## Mg$_{3}$LaSb$_{3}$ (#194)
HSEsol results
remark: without LO-TO splitting
maximum zone-center phonon frequency (no LO-TO splitting): 313 cm-1

## Zr$_{2}$Y$_{2}$N$_{3}$ (#12), (201)-oriented surface
r2SCAN meta-GGA results
workfunction: 3.17 eV

## Cu$_{2}$Mg$_{3}$ (#148)
r2SCAN meta-GGA results
width of the hyperbolic region: 0.00 eV
⟨ε$_{2}$^inter⟩ (800–2500 nm): 67

## AlGaMnSe$_{4}$ (#82)
r²SCAN+rVV10 results
phonon free energy at 50 K: 32 meV/atom
phonon free energy at 100 K: 28 meV/atom
phonon free energy at 200 K: 8 meV/atom
phonon free energy at 298 K: -23 meV/atom
phonon free energy at 600 K: -159 meV/atom
phonon free energy at 1000 K: -399 meV/atom

## 3R-ScAgO$_{2}$, $\mathrm{Sc_{Ag}}$ center
HSE06 hybrid DFT results
(2+/1+) level relative to the valence band maximum: 1.86 eV
(2+/1+) level's depth below the conduction band minimum: 1.65 eV
(1+/0) level relative to the valence band maximum: 2.45 eV
(1+/0) level's depth below the conduction band minimum: 1.06 eV

## strontium nitride chloride (#166)
r²SCAN shifted to the HSE06 gap results
index of refraction at 589 nm for light polarized perpendicular to the c-axis: 2.15
n$_{c}$(589 nm): 2.16

## Al$_{4}$PAsSb$_{2}$ (#8), (010)-oriented surface, d$_{slab}$ = 8.3 Å
GGA-PBEsol results
E$_{surf}$: 0.68 J/m2

## CuAgI$_{2}$ (#122), (213)-oriented surface
r²SCAN+rVV10 results
E$_{surf}$: 0.25 J/m2

## FeMnGe$_{2}$ (#123)
GGA-PBEsol results
polycrystalline longitudinal sound velocity: 5.359 km s⁻¹
aggregate shear-wave velocity V$_{S}$: 2.395 km s⁻¹
Debye temperature from elastic wave velocities: 352.8 K

## cubic cadmium(II) fluoride
rev-vdW-DF2 results
cell volume per atom: 13.3 A^3/atom
experiment: volume 13.03 Å³/atom (diffraction)

## 4H-silicon carbide (#186), ($\mathrm{Si_{C}}$–$\mathrm{C_{i}}$) defect complex
HSE06 hybrid DFT results
μ$_{spin}$(q = 0): 0 μB

## GaY$_{3}$C (#221)
r²SCAN+SOC results
remark: The undoped crystal's own electrons and holes change the coefficient by 10 μV/K or more up to 10²⁰ per cm³ at 300 K, up to 10²⁰ at 600 K and up to 10²¹ at 900 K, and the second set's often at heavier doping and lower temperature too. Those values, of which some even have their sign reversed, hang on the overlap, and on giving electrons and holes the same relaxation time. r2SCAN can close a real gap. HSE06 gives these bands no gap
intrinsic electrical conductivity divided by the relaxation time at 300 K: 8.3 ×10¹⁸ per Ω m s
intrinsic electrical conductivity divided by the relaxation time at 600 K: 12 ×10¹⁸ per Ω m s
intrinsic electrical conductivity divided by the relaxation time at 900 K: 18 ×10¹⁸ per Ω m s